Calculated properties

Task: estimate the rigid-ion Morse (force field) result for Zn2SnO4 [I-42m].
Answer: mean atomic volume 14.0 Å3/atom

Q: What does GGA-PBEsol give for Ba6SrMg2Ca3 [Imm2]?
A: The mean atomic volume is 44.3 Å3/atom.

Task: estimate the r2SCAN+U result for LaCu6Ta4Tc4O24 [P23].
Answer: mean atomic volume 11.1 Å3/atom

Task: estimate the r²SCAN result for HoAu2Si2 [I4/mmm].
Answer: mean atomic volume 18.2 Å3/atom

Q: What does GGA-PBEsol give for Pb7Zr8GeO24 [P1]?
A: The mean atomic volume is 14.2 Å3/atom.

Q: What does HSE give for AlB2P3 [P3m1] (-1.5% uniaxial strain along [0001])?
A: The mean atomic volume is 14.1 Å3/atom.

Task: estimate the r2SCAN+rVV10 result for In4Al2N3Sb3 [P3m1].
Answer: mean atomic volume 20.5 Å3/atom

Q: What does HSE06+D3 give for ScInS3 [Cmc21]?
A: The mean atomic volume is 22.3 Å3/atom.

Task: estimate the HSE result for MoRh [Pmma].
Answer: mean atomic volume 14.2 Å3/atom

Q: What does GGA-PBEsol give for Zr4C2NO [Imma]?
A: The mean atomic volume is 12.3 Å3/atom.

Task: estimate the r2SCAN+rVV10 result for AgSe4 [P21/c].
Answer: mean atomic volume 24.7 Å3/atom

Q: What does HSE give for Ti4MoWC4 [Pm] ((001) in-plane biaxial strain of +0.75%)?
A: The mean atomic volume is 11.5 Å3/atom.

Q: What does r2SCAN+rVV10 give for Sb8O8BrCl3F4 [P1]?
A: The mean atomic volume is 19.2 Å3/atom.

Task: estimate the GGA-PBEsol result for YInSc2Te2 [P4mm].
Answer: mean atomic volume 25.4 Å3/atom

Task: estimate the PBE+D3 result for L12 PdAu3 [Pm-3m].
Answer: mean atomic volume 16.6 Å3/atom

Task: estimate the r²SCAN result for AgInS2 [Pnma].
Answer: mean atomic volume 21.1 Å3/atom
As measured, AgInS2 (R-3m) has a volume of 19.76 Å³/atom (diffraction).

Q: What does PET-MAD-S 1.6 (machine-learned potential) give for AgGa3As2Te2 [P-4m2]?
A: The mean atomic volume is 26.6 Å3/atom.

Task: estimate the r²SCAN result for Sc2HfPd5 [Pbam].
Answer: mean atomic volume 17.0 Å3/atom

Q: What does HSE give for Ta2V2WRu [P4mm]?
A: The mean atomic volume is 15.1 Å3/atom.

Task: estimate the r²SCAN result for Mo2TcB2 [Cmmm].
Answer: mean atomic volume 11.1 Å3/atom

Task: estimate the r²SCAN result for PbDyCuSe3 [Pnma].
Answer: mean atomic volume 24.3 Å3/atom

Q: What does MACE-MPA-0 (machine-learned potential) give for WRh3 [I4/mmm] (pressure: 5 GPa)?
A: The mean atomic volume is 14.4 Å3/atom.
Measurements on WRh3 (P63/mmc) at ambient pressure find a volume of 14.00 Å³/atom (diffraction).

Task: estimate the r²SCAN result for Sc3NiPd2Al3 [P-62m].
Answer: mean atomic volume 16.9 Å3/atom

Task: estimate the r2SCAN+rVV10 result for K3Ce2HfS6 [C2/m].
Answer: mean atomic volume 25.8 Å3/atom